First-principles data

DFT (PBEsol) predicts that Ca5V4O9 in C2/m has a density of 4.40 g/cm³. r2SCAN+rVV10 predicts that cesium copper chloride (CsCu2Cl3) in Cmcm, orthorhombic has an effective mass of electrons of 0.45 mₑ. r2SCAN meta-GGA predicts that cesium cobalt scandium telluride (CsCoScTe3) in Cmcm, orthorhombic has an E_f of -1.02 eV atom⁻¹. PET-OMat-S+D3(BJ) (machine-learned potential) gives Sc4C3 in R-3m a cell volume per atom of 15.7 A^3/atom. r2SCAN meta-GGA predicts that ZrRhGa intermetallic in P-62m, hexagonal has a density of 8.65 g/cm³, a cohesive energy per atom of 5.55 eV atom⁻¹ and a DOS(EF) of 0.59 per eV per atom. DFT (HSE06) predicts that silver manganese fluoride (AgMnF3) in R-3, rhombohedral (start: HSE06) has a HSE06 starting-point band gap for G0W0 of 2.56 eV. DFT (PBEsol) predicts that NaCaAg2Te4 in I4mm has a twice the first moment of the Eliashberg function α²F(ω) of 43 meV² and a logarithmically averaged phonon energy ħω_log of 9.7 meV. PBE linear response, Monte Carlo predicts that rock-salt manganese selenide (transition: Néel) has an antiferromagnetic ordering temperature T_N from linear-response exchange parameters of 172 K. When it is measured, the Néel temperature is 160 K (lower of two listed transition temperatures). DFT (PBEsol) predicts that Zr2NH in P3m1, trigonal has a bulk resistivity at room temperature of 18.4 μΩ·cm. DFT (PBEsol) predicts that Ga2AlNAs2 in I-4m2, tetragonal has a lowest Γ-point phonon frequency excluding acoustic modes (imaginary reported as negative) of 70.84 cm^-1. DFT (PBE) gives WCr in Pm-3m an E_f of 0.03 eV atom⁻¹. r2SCAN meta-GGA predicts that PdPo3Te2 in P-3m1, trigonal has a cell volume per atom of 30.5 A^3/atom. r2SCAN+U, with Eu³⁺ and U = 5 eV predicts that lithium europium oxide (LiEuO2) in P2_1/c, monoclinic (U: 5, valence: 3) has a top of the occupied 4f states (r2SCAN+U) of -3.5 eV and a position of the lowest unoccupied 4f level (r2SCAN+U) of 2.3 eV. r2SCAN meta-GGA predicts that wurtzite CdTe in P63mc has a hydrostatic piezoelectric charge coefficient of 0.7 pC/N, a lowest principal piezoelectric d coefficient (E ∥ polar axis) of -1.4 pC/N, a largest shear component of the piezoelectric tensor dij of 4.7 pC/N and a maximum thickness-shear mode (TSM) coupling k² of 0.3 %. r2SCAN meta-GGA gives Li3PaO4 in P2/c an E_f of -2.85 eV atom⁻¹. PBE-D3 gives (dimethylamino)triethyltin at 300 °C an energy of the transition state on the oxide of -0.70 eV, a reaction energy on the oxide surface of -0.70 eV, a log10 of the selectivity toward oxide of 6.88 and a log₁₀ of the exposure P·t required to coat the hole, in Pa·s of 1.55. DFT (PBE) predicts that AlB2N2P in I-4m2, tetragonal has a cell volume per atom of 9.5 A^3/atom. r2SCAN+rVV10 predicts that NH4NaI2 in F-43m, cubic has an E_f of -0.68 eV atom⁻¹. r2SCAN+rVV10 gives a sheet of CdI2-type nickel dioxide (2-layer slab) a cleaving energy of 0.39 J m⁻². HSE06 hybrid DFT predicts that CsInGeTe4 in P2, monoclinic has a computed E_gap of 0.85 eV. r2SCAN meta-GGA predicts that gold(I) iodide in F-43m, cubic has a computed E_gap of 0.00 eV. MACE-MPA-0 (machine-learned potential) gives HfO2 in P42/nmc a cell volume per atom of 11.3 A^3/atom. When HfO2 (P21/c) is measured, the volume is 11.53 Å³/atom (diffraction). r2SCAN meta-GGA gives Ba2CuPdO4 in Pmma a density of 6.20 g/cm³ and a cohesive energy per atom of 4.73 eV atom⁻¹. r2SCAN meta-GGA predicts that PdPtAu intermetallic in P4/nmm, tetragonal has a density of 17.39 g/cm³, a cohesive energy per atom of 4.46 eV atom⁻¹ and a DOS(EF) of 1.00 per eV per atom. r2SCAN meta-GGA predicts that Ti2VCN2 in I4/mmm has a ρλ figure of merit for basal-plane transport of 6.208 10⁻¹⁶ Ω m², a c-axis resistivity–mean free path product of 29.97 10⁻¹⁶ Ω m², a νH of 0.219, a polycrystalline longitudinal elastic wave velocity vl of 10.15 km/s, a shear sound speed (polycrystalline) of 6.089 km/s and a Debye temperature from elastic constants of 952.4 K. DFT-LDA predicts that a sheet of 3R-molybdenum disulfide in R3m, rhombohedral (2-layer slab) has a cleaving energy of 0.22 J m⁻². r2SCAN+rVV10 gives orthorhombic cesium lead chloride in Pnma, orthorhombic a density of 4.29 g/cm³, an energy above the lowest-energy combination of other phases of 10 meV/atom and a cohesive energy per atom of 3.39 eV atom⁻¹. Measurements on CsPbCl3 (Pnma) find a density of 4.24 g/cm³ (orthorhombic, 298 K). PET-OMat-S (machine-learned potential) gives Zr5ScGaTe2 in Amm2 a shear sound speed (polycrystalline) of 2.641 km/s and a Debye temperature from elastic constants of 313.5 K. r2SCAN, harmonic predicts that ThSe in Pm-3m has a frequency of the lowest-lying optic mode at the Brillouin-zone centre (r²SCAN, imaginary taken as negative) of 129 cm^-1, a highest q = 0 phonon frequency from the analytic part of the r2SCAN dynamical matrix of 129 cm^-1, a lowest cell-doubling phonon frequency (r2SCAN, negative if imaginary) of 70 cm^-1, a r²SCAN minimum phonon frequency (negative if imaginary, otherwise set to 0) of 0 cm^-1, an ω_max (r2SCAN) of 154 cm^-1 and a r2SCAN phonon frequency averaged over all modes of 116 cm^-1. r2SCAN+rVV10 gives fluorite calcium fluoride (-3% (001) biaxial strain) a direction-averaged hole mass mh (harmonic mean) of 1.836 mₑ. r2SCAN+rVV10 gives La3Mg intermetallic in Pm-3m, cubic an E_f of -0.03 eV atom⁻¹. r2SCAN+U gives strontium calcium vanadium oxide (SrCaVO4) in P4/nmm, tetragonal a density of 4.53 g/cm³ and an energy above the lowest-energy combination of other phases of 32 meV/atom.